| compound | space group | case | theory | remark | theoretical energy gap [eV] | experimental value |
|---|---|---|---|---|---|---|
| Hg6SeS5 | P1 | - | r²SCAN+D3(BJ) | - | 1.58 | - |
| Li2InICl2 | I-42m | - | PBEsol | - | 2.51 | - |
| RbMnICl2 | P21/m | - | HSE06 | - | 5.14 | - |
| Nb4InC2Bi | P-6m2 | (11-20) surface plane, 4.9 Å film | r²SCAN | - | 0.00 | - |
| MoxCr1−xSi2 (x = 0.738) | P6222 | random solid solution | HSE06 | - | 0.78 | - |
| C10H8ClN3O2 | P-1 | - | HSE06 | - | 2.60 | - |
| BaMg2P2O8 | P-3 | on the lattice of SrMg2P2O8 | HSE06 | - | 6.82 | - |
| FeAl(BO3)2 | R-3 | - | HSE06 | - | 3.80 | - |
| NiS2 (nickel disulfide) | Pnnm | - | PBEsol+DMFT | - | 0.00 | NiS2 (cubic pyrite, Pa-3): band gap 0.5 eV (optical spectroscopy) |
| Cr4SnSe8 | R-3m | - | HSE06 | - | 0.00 | - |
| CaCd2ZnTe4 | I-4 | - | HISS+SOC | - | 2.07 | - |
| FeRuPt4Ni4 | P4mm | +1.5% biaxial strain in the (110) plane | HSE06 | - | 0.00 | - |
| ordered Ba0.5Sr0.5AuP | Pmm2 | 2 + 2 superlattice | r²SCAN+SOC | - | 0.00 | - |
| ordered Mg0.4Cd0.6Te | I-4m2 | +0.8% uniaxial strain along [100] | HSE06 | - | 2.11 | Mg0.4Cd0.6Te (alloy, F-43m): band gap 2.35 eV (film, 5 K) |
| cubic pyrochlore cadmium pyroniobate | - | - | HSE06 | - | 3.55 | - |
| Sr3Pt8Au | R3m | - | r²SCAN | - | 0.00 | - |
| Ba2CdAs2 | Pm | - | HSE06 | - | 0.71 | - |
| ordered Cs0.5Rb0.5Cl3 | P2/m | - | HSE06 | - | 3.73 | - |
| Cs2SiS3 | C2/m | +3% uniaxial strain along [100] | r²SCAN | - | 3.37 | - |
| Ca6Si2SO | C2/m | - | r²SCAN | - | 0.88 | - |
| Mg2Cd3ZnS6 | P2/m | -3% uniaxial strain along [001], other dimensions held | PBEsol | doubtful: the gap is so narrow that the bands may be crossed or inverted | 0.05 | - |
| YRhNi2 | C2/m | - | r²SCAN+rVV10 | - | 0.00 | - |
| CaRhSi | P4/nmm | (100) surface plane, 10.2 Å film | rev-vdW-DF2 | - | 0.00 | - |
| C12H12Cl2N2O3 | P-1 | - | HSE06 | - | 3.08 | - |
| HfNbRuZn | I4/mmm | - | optB88-vdW | doubtful: it relaxed to a cell whose proportions differ from the given one's by over 8% | 0.00 | - |
| tetradymite (Bi2Te2S) | - | - | HSE06 | - | 0.80 | band gap 0.22 eV (polycrystal, from the Seebeck coefficient against temperature) |
| FePd3Pt12 | P4/mmm | - | r²SCAN | - | 0.00 | - |
| Cu3TaS3Se | R3m | - | PBEsol+SOC | - | 1.74 | - |
| ZnBe2Se3 | Imm2 | - | HSE06 | - | 3.39 | - |
| Ba2BiO2(AsO4) | Cmc21 | - | r²SCAN | - | 3.36 | - |
| Ag(O2)2F | C2/m | - | HSE06 | - | 2.49 | - |
| Li2V2(PO4)3 | P21/c | - | HSE06 | - | 1.63 | - |